Simulation summary

Crystal; Symmetry; Case; observed; Functional; Remark; Result
cubic CsKAgInBr6; F-43m; -; -; DFT-r2SCAN; -; calculated band gap 0.71 eV
orthorhombic InO(OH); Pmn21; -; -; DFT-r2SCAN; without LO-TO splitting; top optical phonon 2665 cm-1
AlIn3P4; P-43m; -; -; DFT-PBEsol; -; "density 4.280 g/cm³; mean distance to the nearest neighbour 2.445 Å; lattice constant a 5.771 Å; mean distance from In to its 4 nearest neighbours 2.538 Å; mean distance from Al to its 4 nearest neighbours 2.389 Å"
B2 HfRu; Pm-3m; -; -; DFT-PBE; -; bulk modulus 198 GPa
YIrBi; F-43m; -; -; DFT-r2SCAN; -; volume 24.6 Å³/atom
ZnTe; -; +0.5% (111) biaxial strain; unstrained ZnTe (F-43m): volume = 28.22 Å³/atom (diffraction); DFT-PBEsol; -; volume 28.1 Å³/atom
C14 Laves phase ScTc2; P63/mmc; -; -; DFT-r2SCAN; -; energy of formation -0.33 eV/atom
Si: the Si(001) surface with 1 F added and 3 Si removed, structure abbe1c; -; -; -; PBEsol; -; energy from the start -0.07 eV
alpha-SnO; P4/nmm; sheet, 1 layer; -; DFT (LDA); -; cleavage energy 0.50 J/m2
ZnO; F-43m; at 10 GPa; ZnO (zinc blende, F-43m) at ambient pressure: band gap = 3.27 eV; HSE06@PBE; -; calculated smallest direct gap 2.610 eV
2H-SiC; P63mc; -; SiC (phase not stated): Debye temperature = 1200 K (298 K); DFT-PBEsol; -; elastic Debye temperature 1141 K
tetragonal NaCu2P2; I4/mmm; -; -; DFT-r2SCAN; -; resistivity at 300 K of a square wire 8 nm wide in r2SCAN 25.9 μΩ cm
La6UO12; R-3; -; -; DFT-r2SCAN; -; energy of formation -3.73 eV/atom
Pt2ZnGa3; P-4m2; -; -; DFT-r2SCAN; -; volume 17.3 Å³/atom
triclinic Ca2Hf5O12; P-1; -; -; DFT-r2SCAN; -; "density 8.16 g/cm³; energy above competing phases 36 meV/atom; cohesive energy 7.38 eV/atom"
rhombohedral NaP3; R-3m; -; -; DFT-PBEsol; -; "elastic constant C33 19.96 GPa; elastic constant C44 1.05 GPa; Poisson's ratio (Hill average) 0.440; longitudinal speed of sound in a polycrystal 3.146 km/s; transverse speed of sound in a polycrystal 1.034 km/s; elastic Debye temperature 112.2 K"
rhombohedral BaTiO3; R3m; -1.5% uniaxial strain along [0001]; unstrained BaTiO3 (P4mm): smallest direct gap = 3.05 eV (298 K, optical absorption); DFT-HSE06; -; calculated smallest direct gap 3.854 eV
trigonal BiHfSbO6; P312; -; -; r2SCANh; -; energy of formation -2.19 eV/atom
hexagonal MgZr3Sb5; P63/mcm; -; -; DFT-r2SCAN; -; energy of formation -0.45 eV/atom
B2 CoAl; Pm-3m; +1.6% biaxial strain in the (001) plane, other dimensions held; unstrained CoAl (Pm-3m): band gap = 0 eV (metallic, no gap); DFT-PBE; -; calculated band gap 0.00 eV
NbReO6; P4mm; -; -; r2SCAN+rVV10; -; net moment 0.00 μB/atom
trigonal EuYbBe2Si2; P-3m1; -; -; DFT-r2SCAN; -; "density 5.94 g/cm³; cohesive energy 4.02 eV/atom; states at Fermi level 1.14 per eV per atom"
cubic Y2TlAg; Fm-3m; -; -; PET-OMAD-S (machine-learned potential); -; volume 24.6 Å³/atom
tetragonal Li15Gd2Cu3; P4/mmm; -; -; DFT-r2SCAN; -; net moment 0.00 μB/atom
tetragonal MoSiAs; P4/nmm; -; -; DFT-PBEsol; -; energy of formation -0.34 eV/atom
monoclinic AgAuCl4; C2/c; -; -; DFT-r2SCAN; -; "density-of-states mass of the electrons 2.02 mₑ; electron mass in the lightest direction 0.96 mₑ; electron mass in the heaviest direction 10.22 mₑ; electrons' distance to the next band at their edge 0.18 eV; density-of-states mass of the holes 6.08 mₑ; hole mass in the lightest direction 2.29 mₑ"
orthorhombic ScRu2C2; Pbcm; -; -; DFT-r2SCAN; -; "density 7.95 g/cm³; energy above competing phases 316 meV/atom; cohesive energy 6.37 eV/atom; states at Fermi level 0.50 per eV per atom"
tetragonal NbCo2Al; P4/mmm; -; -; DFT-PBEsol; without LO-TO splitting; top optical phonon 351 cm-1
NbS2; -; sheet; -; DFT-PBE; -; density of states within about 0.2 eV of the Fermi level 0.836 states/eV per atom
Ti2CSb2; P-3m1; -; -; r2SCAN+rVV10; -; net moment 0.00 μB/atom
triclinic Cs3NbO2(O2)2; P1; -; -; DFT-r2SCAN; -; "density 4.44 g/cm³; cohesive energy 4.41 eV/atom"
MgI2; Cmce; -; -; r2SCAN+rVV10; -; net moment 0.00 μB/atom